{"compound": "C20H18F2N2O4", "space_group": "P-1", "system": "0.5 GPa", "method": "HSE06+D3(BJ)", "remark": "doubtful: the cell isn't fully relaxed", "calculated band gap [eV]": 2.23}
{"compound": "C8H5ClN2O2", "space_group": "P2_1/c", "method": "DFT-HSE06", "calculated band gap [eV]": 3.00}
{"compound": "Ba5P2O2", "space_group": "Ima2", "method": "DFT-HSE06", "calculated band gap [eV]": 1.87}
{"compound": "K2FeCrV2O9", "space_group": "P21/m", "method": "DFT-r2SCAN", "calculated band gap [eV]": 1.16}
{"compound": "TlErMgBr6", "space_group": "P-31c", "method": "DFT-HSE06", "remark": "4f levels left out", "calculated band gap [eV]": 4.60}
{"compound": "Cu(SCN)2", "space_group": "P-1", "measured": "optical gap = 1.3 eV (give or take 0.1, at an unstated temperature, by diffuse reflectance, on a powder)", "method": "DFT-HSE06", "calculated band gap [eV]": 2.27}
{"compound": "Cs2USCl5", "space_group": "I4mm", "method": "DFT-HSE06", "calculated band gap [eV]": 3.05}
{"compound": "La2AuHgSi2", "space_group": "P-6m2", "method": "DFT-HSE06", "calculated band gap [eV]": 0.00}
{"compound": "Pb6(Te2O6)(TeO3)2Br4", "space_group": "C2/m", "method": "DFT-HSE06", "calculated band gap [eV]": 3.60}
{"compound": "AuCu3", "space_group": "P63/mmc", "measured": "AuCu3 (Fm-3m): band gap = 0 eV (a metal, no gap)", "method": "DFT-HSE06", "calculated band gap [eV]": 0.00}
{"compound": "La3PS2", "space_group": "Immm", "system": "cell parameters taken from Y3PS2", "method": "MS1", "calculated band gap [eV]": 0.00}
{"compound": "BaMn3S4", "space_group": "P2/c", "method": "DFT-HSE06", "calculated band gap [eV]": 2.67}
{"compound": "rock salt RbF", "space_group": "Fm-3m", "system": "uniaxially strained by +1% along [110]", "measured": "unstrained RbF (Fm-3m): band gap = 10.4 eV", "method": "GW (G0W0@PBEsol)", "calculated band gap [eV]": 9.03}
{"compound": "SrLa2SnO6", "space_group": "R3", "method": "DD-r²SCANH", "calculated band gap [eV]": 6.21}
{"compound": "chalcopyrite ZnSnAs2", "system": "r2SCAN+rVV10 optimized structure", "measured": "band gap = 0.7 eV (polycrystal, thermal gap from Arrhenius slope of high-temperature conductivity)", "method": "CAM-B3LYP", "calculated band gap [eV]": 2.85}
{"compound": "NiTc2O8", "space_group": "P-3m1", "method": "r²SCAN+U+rVV10", "calculated band gap [eV]": 3.36}
{"compound": "CoNiCu3", "space_group": "Fmm2", "system": "I4mm site ordering", "method": "DFT-PBEsol", "calculated band gap [eV]": 0.00}
{"compound": "Mo6Al7", "space_group": "R-3m", "system": "uniaxially strained by -1% along [0001]", "method": "DFT-r2SCAN", "calculated band gap [eV]": 0.00}
{"compound": "V3Cu2", "space_group": "I4/mmm", "system": "at 9 GPa", "method": "r²SCAN+D3(BJ)", "calculated band gap [eV]": 0.00}
{"compound": "Cs2TiBr4F2", "space_group": "C2/m", "method": "DFT-HSE06", "calculated band gap [eV]": 2.83}
{"compound": "TiNbMoAl", "space_group": "P4mm", "method": "optB88-vdW", "calculated band gap [eV]": 0.00}
{"compound": "Sr2YAsO6", "space_group": "R-3", "method": "DFT-HSE06", "calculated band gap [eV]": 5.75}
{"compound": "TlFeCl3", "space_group": "C2/m", "method": "DFT-HSE06", "calculated band gap [eV]": 3.70}
{"compound": "LaNiO3", "space_group": "Imma", "measured": "LaNiO3 (R-3c): band gap = 0 eV (a metal, no gap)", "method": "DFT (LDA)", "calculated band gap [eV]": 0.00}
{"compound": "Rb6As2TeSe3S4", "space_group": "P2_1/m", "system": "start: r²SCAN", "method": "GW (G0W0@r²SCAN)", "calculated band gap [eV]": 3.69}
{"compound": "Ba5AgGa2", "space_group": "I4/mcm", "method": "DFT-r2SCAN", "calculated band gap [eV]": 0.00}
{"compound": "C49 ZrSi2", "measured": "band gap = 0 eV (metallic, no gap)", "method": "DFT-r2SCAN", "calculated band gap [eV]": 0.00}
{"compound": "CrCo2Pt3", "space_group": "Cmmm", "method": "DFT-r2SCAN", "calculated band gap [eV]": 0.00}
{"compound": "C12H14CuF3O2", "space_group": "P-1", "method": "DFT-HSE06", "calculated band gap [eV]": 3.45}
{"compound": "RbYP2O7", "space_group": "P21/c", "method": "DD-r²SCANH with spin-orbit coupling", "calculated band gap [eV]": 9.36}
{"compound": "CoInSn2", "space_group": "Cm", "method": "DFT-r2SCAN", "calculated band gap [eV]": 0.00}
{"compound": "In4PN2Sb", "space_group": "Pm", "method": "HSE12s", "calculated band gap [eV]": 0.00}